We ran r²SCAN+rVV10 on Ag₂HgGeTe₄ (I4̄2m, no. 121) and found that its bulk over shear modulus is 3.47, its longitudinal sound speed is 3.10 km/s, its transverse sound speed is 1.42 km/s, its mean sound speed is 1.60 km/s, its Debye temperature is 150 K and its minimum lattice thermal conductivity is 0.33 W/(m K).
When a Pt₂CuIn₄(101̄1) slab (R3̄m, no. 166) (3.7 Å thick) is calculated with HSE, the density of states within about 0.2 eV of the Fermi level is 0.471 states/eV per atom.
We ran r²SCAN on La₄PdAl (P2₁/m, no. 11) and found that its colour CIELAB (L*) is 84, its colour CIELAB (a*) is -1, its colour CIELAB (b*) is 6 and its colour CIELAB (C*) is 6.
When the 119Sn Mössbauer effect in Sc₂TiSnN (P4/mmm, no. 123) is calculated with r²SCAN, the isomer shift against CaSnO3 or SnO2 (Sn) is 1.59 mm/s, the quadrupole splitting (Sn) is 0.21 mm/s, the field gradient Vzz (Sn) is -2.49 ×10²¹ V/m² and the field gradient's asymmetry (Sn) is 0.00.
We ran N12 on BaSrN₆Cl₂ (Pm, no. 6) and found that its transverse speed of sound in a polycrystal is 2.366 km/s and its elastic Debye temperature is 299.6 K.
When marcasite-type osmium diphosphide is calculated with revTPSS, the volume is 14.5 Å³ per atom. In the lab, it shows a volume of 14.45 Å³/atom (120 K, diffraction).
We ran r²SCAN+rVV10 on HgSiSe₂ (I4/mcm, no. 140) and found that its nearest neighbours (Si–Se) is 2.29 Å and its nearest neighbours (Hg–Hg) is 2.89 Å.
We ran r²SCAN on K₄Ac₃CdO₈ (C2/m, no. 12) and found that its nearest neighbours (Cd–O) is 2.34 Å, its nearest neighbours (Ac–O) is 2.47 Å and its nearest neighbours (K–O) is 2.69 Å.
We ran PET-OMat-S (machine-learned potential) on MoAlB4 (P6/mmm) and found that its lowest optical phonon at the zone centre (negative if imaginary) is 148.2 cm⁻¹.
We ran r²SCAN+rVV10 with HSE06 band edges on Ni on Pt's site in PtOF2 (Pca21) (remark: further charges may be stable) and found that its transition level above valence band (0/-1) is 1.08 eV, its transition level below conduction band (0/-1) is 1.34 eV, its transition level above valence band (-1/-2) is 2.21 eV and its transition level below conduction band (-1/-2) is 0.20 eV.
We ran r²SCAN+rVV10 on the (010) surface of BiSbO3 (Pnnm) (ending in Bi over O, from the bulk band edges) and found that its surface electron affinity is 1.83 eV.
When MgScN₂ (R3̄m, no. 166) is calculated with r²SCAN, the shear modulus is 87 GPa and the Young's modulus is 223 GPa.